First-principles data

The (100) face of NaCl-type cerium nitride was studied in r²SCAN, where its work function equals 1.48 eV.
The (100) face of Sc$_3$GeN (P4/mbm, tetragonal) was studied in r²SCAN, where its work function equals 2.81 eV.
Within r²SCAN, the (031) face of ordered Ge$_{0.3125}$Si$_{0.6875}$ (P1, triclinic) (top layer Ge$_5$Si$_{11}$, then Ge$_5$Si$_{11}$) is found to have a work function of 4.79 eV.
Within GGA-PBEsol, the (100) surface of KEuPdO3 (C2/m) (18.9 Å film) is found to have a work function of 3.00 eV.
Within r²SCAN, a (001) film of YIr4Ga6 (about 9 Å thick (on the ordered crystal's own axes), with Ge for the outermost Ga) is found to have a work function of 5.02 eV.
The (001) surface of MnFeCo6 (Amm2) (ending in MnCo3 over FeCo3) was studied in r²SCAN, where its work function equals 4.81 eV.
Within r²SCAN, the (310) face of Pd$_7$Ni$_5$ (C2/m, monoclinic) is found to have a work function of 4.84 eV.
Within r²SCAN, the (100) face of CrV$_{12}$Si$_3$ (Pmmm, orthorhombic) (top layer 2 V, then V$_4$CrSi) is found to have a work function of 3.65 eV.
The (131) surface of Fe5Pd (Cmmm) was studied in r²SCAN, where its work function equals 4.65 eV.
The (0001) face of 6R-tantalum disulfide (R3m, rhombohedral) (top layer S, then Ta, S, S, Ta and S) was studied in r2SCAN+rVV10, where its work function equals 5.20 eV. When TaS2 (P63/mmc) is measured, the work function is 5.6 eV.
Within GGA-PBEsol, the (001) face of Al$_2$Pd$_{13}$ (C2/m, monoclinic) is found to have a work function of 5.18 eV.
The (010) surface of Ca2ZnSi3 (Fmmm) (ending in 0.5 Ca (out of 2 Ca) over ZnSi3) was studied in r²SCAN, where its work function equals 1.97 eV.
The (11-20) surface of Sc2SbTe (P63/mmc) (8.2 Å film) was studied in HSE12s, where its work function equals 3.85 eV.
The (100) face of Y$_3$CTe (Cmcm, orthorhombic) (thickness t = 7.6 Å) was studied in SOGGA, where its work function equals 2.96 eV.
The (110) face of full-Heusler SnTiCo$_2$ was studied in r²SCAN, where its work function equals 4.49 eV.
The (101) face of AlPtSm (Pnma, orthorhombic) was studied in r²SCAN, where its work function equals 2.88 eV.